DFT results

[PET-OMat-S (machine-learned potential)] Mo3TiN4 (Pm-3m): B_0 = 262 GPa
[DFT-PBEsol] zincblende SiC, uniaxial [001] strain of -1% (remark: without LO-TO splitting): highest phonon wavenumber at q = 0 (without LO–TO splitting) = 793 cm^-1 [lab value: unstrained SiC (3C (zinc blende), F-43m): highest zone-centre phonon 797.5 cm⁻¹ (292 K, FTIR reflectance)]
[revPBE] In2GaAs2Sb (P3m1), neutral In monovacancy (next to 3 As and 1 Sb), 24-atom host supercell: DOS within ~0.4 eV of E_F = 0.346 states/eV per atom
[GW (G0W0@r2SCAN)] AlGeTe3 (R-3), start: r²SCAN: computed band gap = 1.92 eV
[DFT-r2SCAN] BaNb2O3(PO4)2 (R32): ρ_calc = 4.22 g/cm^3, ΔE vs. competing phases = -12 meV/atom, cohesive energy (E_coh) = 6.17 eV per atom
[DFT-r2SCAN] LaCrN2 (Fdd2): maximum atomic magnetic moment μ_max = 2.19 μB, magnetization = 0.61 T, magnitude of the spin polarization at the Fermi level = 51 %, lowest energy among non-FM spin configurations, referenced to FM = 22 meV per magnetic atom
[the Bethe-Salpeter equation (on r2SCAN's bands)] 6H-Ba3SrTa2O9, gap: G0W0: Bethe-Salpeter binding energy E_b of the first singlet exciton = 1.349 eV, energy offset ΔE of the lowest optically bright exciton from the lowest singlet state = 259 meV, splitting between the lowest singlet and the first non-dark singlet = 259 meV, total oscillator strength f_tot of the first bright exciton = 0.16 per nm³, f_osc (first bright exciton, optimal polarization) = 0.2 per nm³, singlet–triplet energy gap ΔE_ST = 105.8 meV
[DFT-PBEsol] wurtzite ZnS (P6_3mc): lowest optical-branch frequency at the BZ center (negative for an imaginary mode) = 66.87 cm^-1, κ_l,avg (300 K) = 40.80 W m⁻¹ K⁻¹, lattice contribution to the thermal conductivity normal to the c axis at 300 K = 40.94 W m⁻¹ K⁻¹, lattice thermal conductivity parallel to c (300 K) = 40.50 W m⁻¹ K⁻¹, isotopically pure lattice thermal conductivity κ_pure at 300 K, averaged over x, y and z = 46.50 W m⁻¹ K⁻¹ [lab value: ZnS (cubic, F-43m): thermal conductivity 26.6 W/(m K) (single crystal, 298 K); ZnS (phase not stated): thermal conductivity 27 W/(m K) (polycrystal, CVD, multispectral grade); ZnS (wurtzite, P63mc): thermal conductivity 27 W/(m K) (in the basal plane)]
[PBE+D3(BJ)] YCl3 (C2/m), isolated sheet, thickness of 2 layers: cleavage energy = 0.16 J m⁻²
[rev-vdW-DF2] SnBiSbTe4 (R3m), isolated sheet, thickness of 2 layers: cleavage energy = 0.36 J m⁻²
[DFT-PBE] ZrBr (P2_1/m): ρ_calc = 5.22 g/cm^3, ΔE vs. competing phases = 135 meV/atom, cohesive energy (E_coh) = 4.67 eV per atom, density of states at the Fermi energy = 0.47 per eV per atom
[DFT-HSE06] AgP3H6 (I212121): computed band gap = 2.69 eV
[r2SCAN+D3(BJ)] BiSbTe3 (R3m), sheet, 1 layer: computed band gap = 1.02 eV
[r2SCAN+rVV10] BeICl (I4_1/acd): total magnetic moment per atom = 0.00 μ_B/atom
[DFT-PBEsol] Ga2AlP2Sb (P3m1): atomic volume = 22.9 Å^3/atom
[DFT-PBEsol] rock-salt ZrN (Fm-3m), +3.6% biaxial strain in the (001) plane: bulk resistivity at room temperature = 15.7 μΩ-cm [lab value: unstrained ZrN (fcc, Fm-3m): resistivity 21 μΩ cm]
[PBE0@PBE] GaAl2N3 (I4/mmm), -1.5% biaxial strain in the (100) plane: computed band gap = 4.89 eV [lab value: GaAl2N3 (alloy, P63mc): band gap 4.87 eV (film, optical transmittance and reflectance)]
[DFT-PBEsol] Ti (P6/mmm), 6 GPa: single-crystal elastic constant C33 = 292.7 GPa, single-crystal elastic constant C44 = 59.15 GPa, ν_VRH = 0.291, polycrystalline longitudinal sound velocity = 6.740 km/s, polycrystalline transverse sound velocity = 3.658 km/s, θ_D^el = 485.8 K [lab value: Ti (P6/mmm) at ambient pressure: C33 228.4 GPa (300 K, measured polycrystal stiffness), C44 70.5 GPa (300 K, measured polycrystal stiffness); Ti (P63/mmc) at ambient pressure: Poisson's ratio 0.32 (polycrystal, 295 K), longitudinal speed of sound 5.99 km/s (298 K), transverse speed of sound 3.1 km/s; Ti (phase not stated) at ambient pressure: Debye temperature 420 K (calorimetric, from low-temperature heat capacity)]
[DFT-PBE] NaAg2TaO4 (C2/c): ρ_calc = 6.74 g/cm^3, cohesive energy (E_coh) = 5.01 eV per atom
[DFT-HSE06] LiGa2AsSe2 (I-4m2): computed E_g (direct) = 1.76 eV, ρ_calc = 4.53 g/cm^3, ΔE vs. competing phases = 16 meV/atom
[r2SCAN+U] FeO (P-1): maximum atomic magnetic moment μ_max = 3.38 μB, magnetization = 0.00 T, lowest energy among non-FM spin configurations, referenced to FM = -52 meV per magnetic atom [lab value: FeO (Fm-3m): ordered moment 4.03 μB (for Fe, for the composition Fe₀.₉₉O, at 8 K, by neutron diffraction, on a powder)]
[r2SCAN+rVV10] CsAuO (I4/mmm): ρ_calc = 7.35 g/cm^3, cohesive energy (E_coh) = 3.43 eV per atom [lab value: CsAuO (tetragonal, KAgO type, I-4): density 7.21 g/cm³ (X-ray)]
[DFT-r2SCAN] CsRbB11C (P4mm): atomic volume = 11.1 Å^3/atom
[RPBE] UMnSbN (P4/nmm), compare: mixture: GGA-RPBE atomic volume = 18.75 Å^3/atom, energy of formation E_f at the RPBE level = -0.637 eV per atom, maximum local magnetic moment (RPBE) = 3.31 μB